compound, space group, theory, vibrational entropy (50 K) [J/(mol K)], vibrational entropy (100 K) [J/(mol K)], vibrational entropy (200 K) [J/(mol K)], vibrational entropy (298 K) [J/(mol K)], vibrational entropy (600 K) [J/(mol K)], vibrational entropy (1000 K) [J/(mol K)], lab value
RbBF₄ (rubidium tetrafluoroborate), Pnma, r2SCAN, 31.8, 72.6, 128.4, 168.6, 253.8, 324.6, -
tsumoite (bismuth monotelluride) (BiTe), -, r2SCAN+rVV10, 23.6, 50.6, 83.0, 102.6, 137.2, 162.6, "standard entropy = 106.7 J/(mol K) (powder, 298 K, EMF of concentration cells)"
La₂FeGeO₆, P-1, r2SCAN+U, 17, 61, 149, 223, 377, 500, -
magnesium zinc tungsten nitride (Mg₂ZnWN₄), I-42m, r2SCAN, 7.2, 32.0, 88.0, 138.4, 253.6, 349.6, -
Ba-Sr-Mg-Bi compound BaSrMgBi₂, Cmc2₁, r2SCAN+rVV10, 48.0, 108.0, 185.0, 233.0, 318.5, 382.0, -
MgCo2SbO6, R3, r2SCAN+U, 5, 27, 92, 156, 302, 422, -
o-hafnium oxide (HfO2), Pca2₁, r2SCAN, 3.3, 13.5, 36.0, 56.4, 100.8, 137.1, "HfO2 (monoclinic, P21/c): standard entropy = 59.4 J/(mol K) (298 K)"
Ag₂FeGeS₄, I-4, r2SCAN, 48.0, 108.8, 206.4, 276.0, 408.8, 509.6, -
potassium zinc beryllium fluoride (KZnBe₃F₉), P-6c2, r2SCAN, 28, 90, 207, 301, 505, 673, -
MgBeTe2, I-42d, r2SCAN+rVV10, 18.8, 48.4, 94.8, 128.8, 194.0, 244.0, -
B2 HfCo, -, r2SCAN, 6.0, 23.0, 51.0, 69.6, 103.6, 128.8, -
YRh3Si2, Imma, r2SCAN, 15.0, 52.8, 122.4, 173.4, 271.8, 346.8, -
V3CP, Cmcm, r2SCAN, 2.5, 17.5, 58.0, 93.5, 169.5, 231.0, -
beta-Mn₃Al₉Si, -, r2SCAN, 8, 55, 183, 290, 500, 662, -
ruthenium phosphide (RuP₃), P-1, r2SCAN, 1.6, 12.0, 44.0, 73.2, 135.2, 184.4, -
CuPtPS₂, Cmc2₁, r2SCAN, 9.5, 35.5, 87.0, 127.5, 208.0, 270.5, -
samarium palladium germanide (SmPd₂Ge₂), I4/mmm, r2SCAN, 28.0, 78.0, 150.5, 197.0, 282.5, 346.0, -
magnesium arsenide (MgAs₄), P4₁2₁2, r2SCAN, 18.0, 56.0, 120.5, 165.5, 249.5, 312.5, -
strontium palladium tungsten oxide (SrPdWO₆), P312, r2SCAN, 18.0, 54.0, 125.1, 186.3, 319.5, 428.4, -
lead thorium iodide (PbThI₆), P-31c, r2SCAN+rVV10, 132.0, 245.6, 376.0, 454.4, 592.8, 695.2, -
YSiBO5, P31, r2SCAN, 4.8, 23.2, 68.0, 110.4, 212.8, 304.0, -
MgMnIn4Se8, R3m, r2SCAN+rVV10, 80, 213, 412, 543, 781, 958, -
Ba3Te2O9, R-3c, r2SCAN, 43, 116, 244, 344, 559, 729, -
MgInAlSe4, I-4, r2SCAN+rVV10, 36.4, 92.4, 182.0, 243.6, 360.5, 448.7, -